When GdCo2 (MgCu2 type, Fd-3m, Z = 8) is measured, the cell volume V is 382 Å³, or 15.92 Å³ per atom.
When Hg2Cl2 (I4/mmm, 8 atoms per cell) is measured, the cell volume V is 218.9 Å³, or 27.36 Å³ per atom.
Researchers measured WO3 (α (tetragonal, P4/ncc), P4/ncc, Z = 4, 1100 K) and found that its cell volume V is 220 Å³, or 13.75 Å³ per atom.
Researchers measured NaAlSi (tetragonal anti-PbFCl type, P4/nmm, Z = 2, single crystal, single-crystal X-ray diffraction) and found that its cell volume V is 125.3 Å³, or 20.89 Å³ per atom.
When Ag (Fm-3m, 4 atoms per cell) is measured, the cell volume V is 68.92 Å³, or 17.23 Å³ per atom.
When Rb2Mo6Te6 (P63/m, 14 atoms per cell) is measured, the cell volume V is 379.5 Å³, or 27.11 Å³ per atom.
Researchers measured Ba3Ge2N2 (P21/m, 14 atoms per cell, diffraction) and found that its cell volume V is 361.6 Å³, or 25.83 Å³ per atom.
Researchers measured InAs (zincblende, F-43m, Z = 4, 300 K) and found that its cell volume V is 222.4 Å³, or 27.79 Å³ per atom.
Researchers measured UPt3 (hexagonal MgCd3-type, P63/mmc, Z = 2) and found that its cell volume V is 141 Å³, or 17.62 Å³ per atom.
Researchers measured Pt3U (D0_19, P63/mmc, 8 atoms per cell) and found that its cell volume V is 140.1 Å³, or 17.51 Å³ per atom.
When KNa2 (P63/mmc, 12 atoms per cell, diffraction) is measured, the cell volume V is 597.1 Å³, or 49.76 Å³ per atom.